formula & space group & case & method & remark & result & experiment \\
\hline
ZnGeN2 & P21/c & electrons & HSE06 with spin–orbit coupling & - & highest power factor over relaxation time (300 K) 1.9 ×10¹⁰ W/(m K² s); highest power factor over relaxation time (600 K) 5.4 ×10¹⁰ W/(m K² s); highest power factor over relaxation time (900 K) 9.6 ×10¹⁰ W/(m K² s) & - \\
Y9Sb7O24 & R3 & - & DFT-r2SCAN & - & bulk modulus 68 GPa & - \\
tetragonal AlInP2(100) [zincblende (110)]/cubic GaAs(110) interface & - & - & r²SCAN+rVV10 with dielectric-dependent hybrid r²SCAN band edges & not checked against measurements & valence offset (film less substrate) -0.70 eV; conduction offset (film less substrate) 0.32 eV & the interface of GaAs with In0.5Al0.5P: valence band offset = 0.62 eV (GaAs's edge is the higher), conduction band offset = 0.31 eV (In0.5Al0.5P's edge is the higher) \\
amorphous Ti-doped GeO2 (14 cation % Ti) & - & - & r²SCAN+rVV10 & a learned potential made the glass; this method failed its lab check; its conductivities tend to be low & Allen-Feldman thermal conductivity (600 K) 0.675 W/(m K) & - \\
cubic FeCo(110)/tetragonal SrHCl(001) interface & - & - & r²SCAN+rVV10 & - & shortest distance across 2.46 Å; interface dipole 1.06 eV & - \\
InSe & C2/m & -4.5% uniaxial strain along [001], other dimensions held & vdW-DF2 & - & lowest optical phonon at the zone centre (negative if imaginary) 51.45 cm⁻¹ & - \\
HfNi12Ga3 & P4/mmm & - & DFT-r2SCAN & - & net spin moment (with spin-orbit coupling) 2.31 μB per formula unit & - \\
C5H12Cl2N4OZn & P-1 & at 6 gigapascals & HSE06+D3(BJ) & - & volume 8 Å³ per atom & C5H12Cl2N4OZn (P-1) at ambient pressure: volume = 11.14 Å³/atom (100 K, diffraction) \\
Si11C & Pmm2 & point defect As_Si (site 5 of 7), substitution level 1/44 & DFT-HSE06 & - & calculated gap between filled and empty levels 0.000 eV & - \\
MnCs4As2S8 & P-1 & (010) surface plane, outermost layer Cs, subsurface 2 S, from the bulk band edges & r²SCAN+rVV10 & - & surface electron affinity 2.1 eV & - \\
Ga2Ag2SeS3 & C2 & - & G0W0 from r²SCAN (with r²SCAN's spin-orbit coupling added) & - & calculated least direct gap by G0W0 with spin-orbit coupling 2.10 eV; calculated excess of the least direct gap over the band gap by G0W0 with spin-orbit coupling 0.00 eV & - \\
Ta3SiBi2 & C2/m & - & r²SCAN+rVV10 & - & net moment 0.0 μB per atom & - \\
Tl5Te3 & I4/mcm & - & r²SCAN+rVV10 & - & shear modulus 15 GPa; Young's modulus 38 GPa & - \\
Ga4Ba3Ge2 & C2/m & +1.5% (001) biaxial strain, out-of-plane dimension fixed & DFT-r2SCAN & - & mean distance to the nearest neighbour 2.870 Å; shortest distance from Ba to its first shell of neighbours 3.560 Å; longest distance from Ba to its first shell of neighbours 3.708 Å & - \\
PdAu2Bi2Sb2 & C2/m & - & r²SCAN+rVV10 & - & volume 24 Å³ per atom & - \\
Y4BaSi3O13 & P6_3 & - & DFT-r2SCAN & - & energy of formation -3.5 eV per atom & - \\
SnAl2O5 & Cmcm & hole carriers & r²SCAN with spin–orbit coupling & - & highest power factor over relaxation time (300 K) 31 ×10¹⁰ W/(m K² s); highest power factor over relaxation time (600 K) 40 ×10¹⁰ W/(m K² s); highest power factor over relaxation time (900 K) 41 ×10¹⁰ W/(m K² s) & - \\
Sn2Ge3Se2Te3 & Imm2 & +1.5% axial strain in the [001] direction & DFT-r2SCAN & - & energy relative to the unstrained cell 0.454 meV/atom; uniaxial stress, positive in tension 0.330 GPa & - \\
AuCu3Pd12 & P4/mmm & - & DFT-r2SCAN & - & states at the Fermi level per eV per atom of its element (Pd 4d) 1.39; states at the Fermi level per eV per atom of its element (Cu 3d) 0.15; states at the Fermi level per eV per atom of its element (Au 5d) 0.23 & - \\
LiNaSe & P4/nmm & - & DFT (LDA) & - & elastic constant C33 61.86 GPa; elastic constant C44 21.98 GPa; Poisson's ratio (Hill average) 0.239; longitudinal speed of sound in a polycrystal 4.512 km/s; transverse speed of sound in a polycrystal 2.641 km/s; elastic Debye temperature 327.9 K & - \\
AlRuNiHf & F-43m & - & DFT-r2SCAN & - & calculated band gap with spin-orbit coupling 0.00 eV & - \\
high-temperature clinoenstatite (MgSiO3) & - & - & derived from diffusion Monte Carlo on cohesion (with LDA's fixed nodes) and from the RPA on formation and cohesion (on r²SCAN's orbitals) & - & shortfall of the RPA's cohesive energy 0.26 eV per atom & - \\
Cu2RhSr2 & Immm & - & DFT-r2SCAN & - & field gradient Vzz (Cu) 5.89 ×10²¹ V/m²; field gradient's asymmetry (Cu) 0.01; quadrupole coupling size (Cu) 31.3 MHz; highest NQR line (Cu) 15.7 MHz & - \\
Na2NH5 & Cm & - & r²SCAN+rVV10 & - & electron mass (at 11° from a) 0.77 m_e; electron mass (along b) 1.2 m_e; electron mass (at 11° from the normal to the ab plane) 2.1 m_e & - \\
AuRhMg4La2 & Amm2 & - & DFT-r2SCAN & - & states at the Fermi level per eV per atom of its element (La 5d) 0.98; states at the Fermi level per eV per atom of its element (La 4f) 0.092; states at the Fermi level per eV per atom of its element (Rh 4d) 0.29; states at the Fermi level per eV per atom of its element (Au 5d) 0.044 & - \\
C12H13B2N & P-1 & - & DFT-r2SCAN & - & r2SCAN gap without the coupling 2.76 eV & - \\
SrO2 & Cmcm & - & HSE12 & - & calculated band gap 5.0 eV & - \\
CaBa2F8 & Cm & - & DFT-r2SCAN & - & hole mass (along b) 2.6 m_e; hole mass (at 8° from the normal to the ab plane) 8.5 m_e; hole mass (at 8° from a) 16 m_e & - \\
Fm-3m AgBr(100) on Fd-3m Ge(100) & - & - & r²SCAN+rVV10 with HSE06 band edges & - & valence offset (film less substrate) -0.742 eV; conduction offset (film less substrate) 0.531 eV & - \\
RuScSb2 & P4/nmm & - & DFT-r2SCAN & - & interband ε2 (0.5 eV) 102; interband ε2 (0.75 eV) 58; interband ε2 (1 eV) 31; interband ε2 (1.25 eV) 23; interband ε2 (1.5 eV) 21; interband ε2 (2 eV) 19 & - \\
MnCs2F4 & I4/mmm & - & r²SCAN+U & - & energy of formation -3.0 eV per atom & - \\
Sc6O & P-31m & -4.5% uniaxial strain along [0001] & AM05 & - & volume 20 Å³ per atom & - \\